First-principles data

| Crystal | Symmetry | System | measured | Theory | Result |
|---|---|---|---|---|---|
| trigonal hafnium tin selenide (HfSn4Se10) | P-3m1 | ε_biax = +1.5% in the (0001) plane | - | r2SCAN+D3(BJ) | lattice parameter a 3.866 Å; length of lattice vector c 30.77 Å; ρ 6.019 g cm⁻³; average nearest-neighbor distance 2.717 Å; shortest center-to-vertex distance in the Sn coordination polyhedron 2.723 Å; longest Sn bond length in the first coordination shell 2.724 Å |
| cubic hafnium zirconium oxide (Hf3ZrO) | Pm-3m | - | - | r2SCAN | lattice parameter a 4.508 Å |
| cubic MgZrIrAl intermetallic | F-43m | point defect Y_Zr, 1/8 substitution | - | r2SCAN | lattice parameter a 6.446 Å; ⟨d⟩ from the doped site to its 8 NNs 2.850 Å; ΔV/V (per-atom volumes) 1.224 % |
| Fe2Mo3O8 | P63mc | - | a = 5.773, c = 10.054 Å (hexagonal kamiokite, paramagnetic, 300 K, powder X-ray diffraction refinement) | optB88-vdW | lattice parameter a 5.811 Å; length of lattice vector c 9.871 Å |
| tetragonal Sc5PdGa4 intermetallic | P4/mmm | - | - | PBEsol | lattice parameter a 3.323 Å; length of lattice vector c 16.32 Å; ρ 5.622 g cm⁻³; average nearest-neighbor distance 2.857 Å |
| η-AuSn4 | Ccce | ε_[001] = -0.8%, uniaxial | AuSn4 (Ccce): a = 6.547, b = 11.757, c = 6.496 Å (X-ray diffraction, on the paper's own axes); unstrained AuSn4 (Aea2): density 8.931 g/cm³ (297.8 K, specific gravity of alloy at this composition) | r2SCAN | lattice parameter a 6.504 Å; b lattice parameter 12.07 Å; length of lattice vector c 6.480 Å; ρ 8.775 g cm⁻³; average nearest-neighbor distance 2.890 Å; shortest center-to-vertex distance in the Au coordination polyhedron 2.890 Å |
| tetragonal hafnium silicate | I41/amd | - | a = 6.573, c = 5.964 Å (hafnon), density 6.97 g/cm³ (hafnon (zircon type)) | r2SCAN | lattice parameter a 6.556 Å; length of lattice vector c 5.966 Å; ρ 7.009 g cm⁻³; average nearest-neighbor distance 1.704 Å; average bond length from Si to its 4 closest atoms 1.624 Å |
| monoclinic lanthanum scandium aluminum oxide (La2ScAlO6) | P21/c | point defect Pb_Al, 1/4 substitution | - | r2SCAN | lattice parameter a 5.634 Å; b lattice parameter 5.686 Å; length of lattice vector c 9.785 Å; ⟨d⟩ from the doped site to its 6 NNs 2.230 Å; ΔV/V (per-atom volumes) 5.920 % |